Volume: calculated and measured

C15 HfW2 (Fd-3m): calculated: DFT-LDA 17.49 Å³/atom; hybrid DFT (HSE06) 18.18 Å³/atom; PET-OMat-S (machine-learned potential) 18.41 Å³/atom; DFT (PBEsol) 17.88 Å³/atom; DFT (r2SCAN) 18.19 Å³/atom | measured: 18.28 Å³/atom (diffraction); 18.23 Å³/atom (diffraction)
C6H5BrN2O2 (Pna21): calculated: r2SCAN+rVV10 10.82 Å³/atom | measured: 11.49 Å³/atom (296 K, diffraction)
BBr3 (P63/m): calculated: vdW-DF-cx 27.41 Å³/atom; r2SCAN+D4 30.98 Å³/atom; r2SCAN+D3(BJ) 30.63 Å³/atom; PBEsol+D3 28.11 Å³/atom; DFT (r2SCAN) 29.37 Å³/atom | measured: 30.65 Å³/atom (diffraction)
In2MoO4(TeO3)2 (P21/c): calculated: r2SCAN+rVV10 13.4 Å³/atom; DFT (r2SCAN) 13.86 Å³/atom | measured: 13.66 Å³/atom (293 K, diffraction)
rock-salt HgPo: calculated: OFR2 29.48 Å³/atom; DFT (PBEsol) 29.2 Å³/atom; DFT (r2SCAN) 30.55 Å³/atom; hybrid DFT (HSE06) 30.22 Å³/atom; HSE06+D3 28.44 Å³/atom | measured: 30.52 Å³/atom (diffraction)
Tl3PbBr5 (P41): calculated: r2SCAN+rVV10 32.17 Å³/atom | measured: 34.10 Å³/atom (diffraction)
Pd2Hg5 (P4/mbm): calculated: DFT (r2SCAN) 20.26 Å³/atom | measured: 19.39 Å³/atom (diffraction)
Ag2VO(P2O7) (P21/c): calculated: r2SCAN+U 12.56 Å³/atom | measured: 12.59 Å³/atom (25 K, diffraction); 12.59 Å³/atom (diffraction)
C12H16NiS8 (P1): calculated: r2SCAN+rVV10 11.59 Å³/atom | measured: 12.28 Å³/atom (293 K, diffraction)
Rb2LiGaF6 (R-3m): calculated: r2SCAN+rVV10 13.65 Å³/atom; DFT (r2SCAN) 13.97 Å³/atom; DFT (PBE) 14.95 Å³/atom | measured: 14.17 Å³/atom (diffraction)
CrVO4-type InPO4: calculated: DFT (r2SCAN) 12.16 Å³/atom; DFT (PBE) 12.7 Å³/atom; hybrid DFT (HSE06) 12.26 Å³/atom; DFT-LDA 11.78 Å³/atom; r2SCAN+rVV10 11.98 Å³/atom | measured: 11.75 Å³/atom (diffraction)
alpha-CsCl (Pm-3m): calculated: DFT (r2SCAN) 35.47 Å³/atom; DFT (PBE) 37.08 Å³/atom; SevenNet-0 (machine-learned potential) 37.29 Å³/atom; hybrid DFT (HSE06) 36.38 Å³/atom; PBE0 36.22 Å³/atom | measured: 34.84 Å³/atom (diffraction); 35.04 Å³/atom (diffraction)